{"compound": "TaNb2C3", "space_group": "P6_3/mmc", "method": "PBEsol with the coupling to phonons", "γ [mJ/(mol K²)]": 8.51}
{"compound": "Co3Sb4O6F6", "space_group": "R3", "method": "r²SCAN+U", "formation energy [eV per atom]": -1.91}
{"compound": "Hg6B8O15", "space_group": "P2/c", "system": "compare: mixture", "method": "DFT (LDA)", "V_0 (LDA) [Å^3/atom]": 12.66, "LDA formation energy [eV per atom]": -1.927}
{"compound": "niobium gallium carbide MAX phase", "method": "DFT-r2SCAN", "magnetic moment [μB/atom]": 0.00}
{"compound": "GaBP2", "space_group": "P3m1", "system": "biaxially strained by +1% in the (0001) plane", "method": "DFT-PBEsol", "Voigt–Reuss–Hill shear modulus [GPa]": 79.10, "Young's modulus (Voigt–Reuss–Hill average) [GPa]": 189.6, "elastic constant C11 [GPa]": 204.7, "elastic constant C12 [GPa]": 46.59, "elastic constant C13 [GPa]": 37.79}
{"compound": "CaPdAg", "space_group": "Pnma", "method": "r²SCAN, for the best-conducting or the mean polarisation", "lowest plasmon energy ħω_p (highest-conductivity or averaged polarization) [eV]": 8.27}
{"compound": "PrLuO3", "space_group": "Pnma", "method": "r²SCAN, of the electrons alone, at long wavelengths", "index of refraction (n)": 2.079, "refractive index anisotropy (Δn)": 0.071}
{"compound": "LiH", "space_group": "P42/mnm", "method": "DFT-r2SCAN", "D_calc [g/cm^3]": 0.64, "E_compound − E_competing phases [meV atom⁻¹]": 39, "lab value": "LiH (rock salt, Fm-3m): density = 0.77 g/cm³ (X-ray density)"}
{"compound": "Sn3WO6", "space_group": "R3m", "method": "DFT-r2SCAN", "magnetic moment [μB/atom]": 0.00}
{"compound": "NaSc3Bi2Te2", "space_group": "R-3m", "method": "r²SCAN+rVV10", "formation energy [eV per atom]": -1.13}
{"compound": "LuUO4", "space_group": "R-3m", "method": "DFT-HSE06", "calculated energy gap [eV]": 2.66}
{"compound": "Tl2CdCl4", "space_group": "P2_1", "method": "r²SCAN+rVV10", "D_calc [g/cm^3]": 5.16, "E_compound − E_competing phases [meV atom⁻¹]": 73, "E_coh per atom [eV per atom]": 2.87}
{"compound": "AlCrSe3", "space_group": "P-3m1", "method": "r²SCAN+rVV10", "formation energy [eV per atom]": -0.88}
{"compound": "AcPaO4", "space_group": "P4/mmm", "method": "DFT-r2SCAN", "D_calc [g/cm^3]": 9.81, "E_coh per atom [eV per atom]": 7.42}
{"compound": "TaSbO5", "space_group": "I4mm", "method": "DFT-PBE", "volume per atom [Å^3/atom]": 18.9}
{"compound": "Sr7NbSi2N9", "space_group": "P2_1/m", "method": "G0W0 with the Wannier-Mott model (from r²SCAN)", "lowest G₀W₀-BSE excitation energy at Q = 0 [eV]": 2.86}
{"compound": "rock-salt titanium nitride", "space_group": "Fm-3m", "system": "[111] axis strained by +2%, remaining dimensions unchanged", "method": "DFT-r2SCAN", "DOS near E_F (about ±0.2 eV) [states/eV per atom]": 0.422, "avg. Fermi velocity v_F [10⁵ m/s]": 7.065, "direction-averaged Drude plasma frequency [eV]": 7.706, "ħω_p,ab [eV]": 7.779, "Drude plasma frequency for light polarized along c [eV]": 7.558, "ρ × λ (directional average) [10⁻¹⁶ Ω m²]": 6.084, "lab value": "unstrained TiN (Fm-3m): plasma energy = 7 eV"}
{"compound": "O'3-sodium nickel oxide", "system": "double counting: following, kelvin: 600", "method": "PBEsol+DMFT at 600 K, paramagnetic", "E_g (DMFT, paramagnetic) [eV]": 0.0, "DMFT long-time local moment along one axis in the paramagnetic state, maximum over sites [Bohr magnetons]": 1.0, "largest instantaneous local magnetic moment along one axis from DMFT [Bohr magnetons]": 1.35}
{"compound": "cubic sodium sulphide", "method": "DFT-PBEsol", "bulk modulus K [GPa]": 30, "lab value": "bulk modulus = 49.4 GPa (antifluorite, isothermal, literature value used as model input)"}
{"compound": "Sc2SeS2", "space_group": "Immm", "method": "DFT-HSE06", "calculated energy gap [eV]": 2.06}
{"compound": "EuAu6Si3", "space_group": "C2/m", "method": "DFT-r2SCAN", "formation energy [eV per atom]": -0.30}
{"compound": "LiLa2MoO6", "space_group": "P2_1/c", "method": "DFT-r2SCAN", "remark": "the magnetic order is undecided", "maximum local magnetic moment [Bohr magnetons]": 0.48, "magnetization [T]": 0.09, "energy advantage of parallel spin alignment over the best alternative arrangement [meV per magnetic atom]": 1}
{"compound": "sodium aluminum hydride (NaAlH4)", "space_group": "I4_1/a", "method": "DD-r²SCANH", "bandgap difference (lowest direct − fundamental, DD-r2SCANH) [eV]": 0.16}
{"compound": "SrPtSbH", "space_group": "P3m1", "method": "DFT-r2SCAN", "magnetic moment [μB/atom]": 0.00}
{"compound": "TiMn2Co4Si", "space_group": "P4/mmm", "method": "DFT-r2SCAN", "volume per atom [Å^3/atom]": 11.6}
{"compound": "CoCO2Br2", "space_group": "I-42d", "method": "r²SCAN+rVV10", "maximum altermagnetic spin splitting [eV]": 0.05, "energy gain of the most stable altermagnetic configuration over the lowest non-altermagnetic one [meV per magnetic atom]": 12.1}
{"compound": "BaMg2Bi2", "space_group": "P-3m1", "method": "DFT (LDA)", "volume per atom [Å^3/atom]": 32.4, "lab value": "volume = 33.63 Å³/atom (diffraction)"}
{"compound": "Cs2PbO3", "space_group": "Cmcm", "method": "DD-r²SCANH with spin-orbit coupling", "calculated energy gap [eV]": 4.05}
{"compound": "Mg3OI4", "space_group": "Ima2", "method": "DFT-PBE", "D_calc [g/cm^3]": 2.98, "E_compound − E_competing phases [meV atom⁻¹]": 99, "E_coh per atom [eV per atom]": 2.98}
{"compound": "ordered KBa0.5Sr0.5Sb", "space_group": "P-6m2", "method": "r²SCAN+rVV10", "D_calc [g/cm^3]": 4.15, "E_compound − E_competing phases [meV atom⁻¹]": 5, "E_coh per atom [eV per atom]": 2.94}
{"compound": "cesium auride (CsAu)", "space_group": "Pm-3m", "system": "under uniaxial strain of -3.6% in the [001] direction", "method": "DFT-r2SCAN", "calculated energy gap [eV]": 1.25, "lab value": "unstrained CsAu (Pm-3m): optical gap = 2.6 eV (optical absorption)"}
{"compound": "BaTiO3", "space_group": "Amm2", "system": "-4.5% biaxial strain in the (010) plane, other dimensions held", "method": "HSEsol", "calculated direct band gap [eV]": 3.835, "lab value": "unstrained BaTiO3 (tetragonal, P4mm): smallest direct gap = 3.13 eV (single crystal, 298 K, from k^2 extrapolation, optical absorption edge)"}